Computed values

HSE06 gives TiMgN₂ (space group R3̄m) an average volume per atom of 9.7 Å^3/atom.
r2SCAN predicts that Y2PtGa3 (space group Cm) has an average volume per atom of 19.8 Å^3/atom.
r2SCAN predicts that AgZn2Al (space group R3m) has an average volume per atom of 15.5 Å^3/atom.
r2SCAN gives Y2Ir7 (space group R-3m) an average volume per atom of 17.4 Å^3/atom.
mBEEF predicts that Au₃Zr₂Mg (space group P4/mmm) has an average volume per atom of 18.5 Å^3/atom.
r2SCAN gives Al₂In₃P₃N₂ (space group R3m) an average volume per atom of 19.2 Å^3/atom.
PBE0 predicts that Cu₂AgPS₄ (space group I4̄2m) has an average volume per atom of 18.7 Å^3/atom.
rev-vdW-DF2 gives AgGdGe (space group P6̄2m) an average volume per atom of 21.0 Å^3/atom. When it is measured, the volume is 20.92 Å³/atom (diffraction).